First-principles data

When SrPtCl6 in #166 (on the lattice of SrPtBr6) is calculated with DD-RSH-CAM, the computed band gap is 5.04 eV.

We ran HISS on A15 Nb3Al in Pm-3n (at 1.5 GPa) and found that its computed band gap is 0.00 eV. In the lab, Nb3Al (Pm-3n) at ambient pressure shows a band gap of 0 eV (a metal, no gap).